With r2SCAN+rVV10 with HSE06 band edges, we obtain for a Cu<sub>3</sub>VS<sub>4</sub> (110) (P-43m)/TcP<sub>3</sub> (100) (Pnma) stack a valence band lineup (Cu<sub>3</sub>VS<sub>4</sub> measured from TcP<sub>3</sub>) of -0.35 eV and a conduction band lineup (Cu<sub>3</sub>VS<sub>4</sub> measured from TcP<sub>3</sub>) of 0.70 eV.
Calculations on orthorhombic ordered Mg<sub>0.5</sub>Hg<sub>0.5</sub>Te (Amm2) with DD-r2SCANH yield a computed electronic band gap of 1.06 eV.
With r2SCAN+U, we obtain for CaCu3O4 (Cmmm) a magnitude of e²qQ/h at the O site of 4.70 MHz and a highest zero-field quadrupole resonance frequency of the O nuclei of 1.26 MHz.
Calculations on tetragonal Ag<sub>2</sub>CuVTe<sub>4</sub> (P-42m) with r2SCAN+rVV10 yield a ΔE<sub>hull</sub> of 63 meV/atom, a cohesion energy of 3.37 eV atom⁻¹, a density of 6.00 g/cm³ and an E<sub>form</sub> (SOC) of -0.190 eV atom⁻¹.
With HSE06, we obtain for the (20-1) monoclinic Mg<sub>2</sub>ZrO<sub>4</sub> surface (C2/m) (outermost layer O, subsurface Mg, from the bulk band edges) a surface ionisation energy of 6.68 eV.
Calculations on orthorhombic Y<sub>3</sub>GaO<sub>6</sub> (Cmc2<sub>1</sub>) with derived from HSE06, and from the study of self-trapping (r2SCAN, with the carrier's self-interaction removed), with any spin-orbit correction yield a computed bandgap with any SOC correction, minus the depth of the hole polaron level of 3.57 eV.
Calculations on orthorhombic Rh<sub>3</sub>Pd<sub>3</sub>Zn<sub>3</sub>InGa<sub>2</sub> (Cmm2) (under an applied pressure of 2 GPa) with MACE-MPA-0 (machine-learned potential) yield a lowest optical-branch frequency at the BZ center (negative for an imaginary mode) of 58.78 cm-1.
In the lab, BiTe (P-3m1) shows a volume of 33.89 Å³/atom (diffraction). With PET-OMAD-S (machine-learned potential), we obtain for tetragonal BiTe (P4/mmm) an average volume per atom of 32.4 Å^3/atom.
With rev-vdW-DF2, we obtain for orthorhombic AgCuS (Ima2) an optical transition energy (median) of 3.327 eV.
With r2SCAN+rVV10, we obtain for Nb<sub>5</sub>B<sub>6</sub> (010) (Cmmm) on top of Al (100) (Fm-3m) a separation work of 3.97 J/m², a minimum interfacial distance of 2.60 angstrom and a work function of Nb<sub>5</sub>B<sub>6</sub> minus that of Al of -0.0842 eV.
Calculations on the (001) surface of Y14ScIn (P4/mmm) (ending in 4 Y over 4 Y and 4 Y) with r2SCAN yield a work function of 3.23 eV.
With EAM (force field), we obtain for orthorhombic NiAg<sub>5</sub> (Cmmm) (remark: without LO-TO splitting) a maximum zone-center phonon frequency (no LO-TO splitting) of 187 cm-1.